Computed values

[r²SCAN+rVV10] (101)-oriented D1a MoNi4 surface, ISPIN = 1: surface energy = 3.34 J/m²
[DFT (LDA)] bcc Ba, -2.4% [111] uniaxial strain: volume = 48.6 Å³ per atom [experiment: unstrained Ba (Im-3m): volume = 62.50 Å³/atom (5 K, diffraction)]
[DFT (PBE)] HfMo2 [P6_3/mmc]: net magnetic moment = 0.00 μB per atom
[DFT (r2SCAN)] NaSr2IO6 [P2_1/c]: formation energy = -2.02 eV per atom
[r²SCAN, from the optical spectrum] Ni4P3S5 [R3]: plasma energy of the free electrons = 1.65 eV
[DFT (PBE)] SrCa2FeTe4Cl [I4/mcm]: formation energy = -1.16 eV per atom
[r²SCAN+rVV10] Li2Sb [Cmcm]: width of the clear window above the lowest plasmon = 0.00 eV, width of the hyperbolic range of photon energy = 2.24 eV, chroma C* = 18, lightness L* = 74, redness a* = -3, yellowness b* = 18
[DFT (r2SCAN)] ZrIrH7 [C2/m]: volume = 9.7 Å³ per atom